First-principles data

According to DFT-PBEsol, the magnesium hafnium nitride MgHf₃N₄ [Pm-3m] (shear strain of +1.2% between the [001] and [110] directions) (remark: without LO-TO splitting) has a highest zone-center phonon frequency of 545 cm⁻¹.
At the r²SCAN+U level, cubic RbMnCl₃ (remark: without LO-TO splitting) shows a highest zone-center phonon frequency of 237 cm⁻¹.
At the PET-OMat-S (machine-learned potential) level, the calcium gallium phosphide Ca₅Ga₂P₄ [Cmce] (remark: without LO-TO splitting) shows a highest zone-center phonon frequency of 313 cm⁻¹.
At the DFT-HSE06 level, Si₄C₃Ge [Pmm2] ((001) plane strained biaxially by +1%) (remark: without LO-TO splitting) shows a highest zone-center phonon frequency of 790 cm⁻¹.
At the MACE-MPA-0+D3(BJ) (machine-learned potential) level, SiH3Cl [Cmc21] (at 4 GPa) (remark: without LO-TO splitting) shows a highest zone-center phonon frequency of 2247 cm⁻¹.
At the DFT-PBEsol level, Cd2Zn2SeS3 [C2] (on the lattice of Mg2Zn2SeS3) (remark: without LO-TO splitting) shows a highest zone-center phonon frequency of 335 cm⁻¹.
According to DFT-r2SCAN, ZrNi₂Al₅ intermetallic [I4/mmm] (remark: without LO-TO splitting) has a highest zone-center phonon frequency of 366 cm⁻¹.
At the DFT-r2SCAN level, the indium aluminum antimonide In₃AlSb₄ [Amm2] (remark: without LO-TO splitting) shows a highest zone-center phonon frequency of 295 cm⁻¹.
According to DFT-r2SCAN, Yb4OCl6 [P63mc] (remark: without LO-TO splitting) has a highest zone-center phonon frequency of 412 cm⁻¹.
According to DFT-PBEsol, NbNiAg [P63/mmc] (remark: without LO-TO splitting) has a highest zone-center phonon frequency of 248 cm⁻¹.
At the PET-OMAD-S (machine-learned potential) level, Al₃N₂As [I-4m2] ((001) plane strained biaxially by +0.75%) (remark: without LO-TO splitting) shows a highest zone-center phonon frequency of 598 cm⁻¹.
At the DFT-PBEsol level, the cesium potassium lithium sulfide CsKLi₂S₂ [P4mm] (remark: without LO-TO splitting) shows a highest zone-center phonon frequency of 398 cm⁻¹.
At the DFT-PBEsol level, AgCNS [C2/c] (at 4 GPa) (remark: without LO-TO splitting) shows a highest zone-center phonon frequency of 2156 cm⁻¹. Experimentally, AgCNS (C2/c) at ambient pressure has a highest zone-centre phonon of 2150 cm⁻¹ (powder, Raman).
At the r²SCAN+U level, CrTiMoO6 [P42nm] (remark: without LO-TO splitting) shows a highest zone-center phonon frequency of 800 cm⁻¹.
At the DFT-PBEsol level, the gold gallium selenide AuGaSe₂ [P4₂/m] (remark: without LO-TO splitting) shows a highest zone-center phonon frequency of 279 cm⁻¹.
At the r²SCAN+D3(BJ) level, Au₂HPS₄ [P1] ((001) plane strained biaxially by +3%) (remark: without LO-TO splitting) shows a highest zone-center phonon frequency of 2588 cm⁻¹.
At the r²SCAN+rVV10 level, Bi₃SeS₃ [P2₁/m] (remark: has imaginary modes; without LO-TO splitting) shows a highest zone-center phonon frequency of 278 cm⁻¹.
According to DFT-r2SCAN, C40 TaGe₂ (external pressure of 20 GPa) (remark: without LO-TO splitting) has a highest zone-center phonon frequency of 289 cm⁻¹.
At the DFT-r2SCAN level, TaRu7 [P-6m2] (remark: without LO-TO splitting) shows a highest zone-center phonon frequency of 229 cm⁻¹.
At the r²SCAN+rVV10 level, Ag(BF₄)₂ [C2/m] (remark: without LO-TO splitting) shows a highest zone-center phonon frequency of 1186 cm⁻¹.
According to r²SCAN+rVV10, Ba₂Te₃O₈ [C2/c] (remark: without LO-TO splitting) has a highest zone-center phonon frequency of 775 cm⁻¹.
At the DFT-r2SCAN level, the lanthanum copper oxide LaCu₂O₄ [C2/c] (remark: without LO-TO splitting) shows a highest zone-center phonon frequency of 620 cm⁻¹.
At the r²SCAN+D3(BJ) level, C8H7BrO2 [P-1] (remark: without LO-TO splitting) shows a highest zone-center phonon frequency of 3204 cm⁻¹.
According to rev-vdW-DF2, AlPSiS [P3m1] (remark: without LO-TO splitting) has a highest zone-center phonon frequency of 518 cm⁻¹.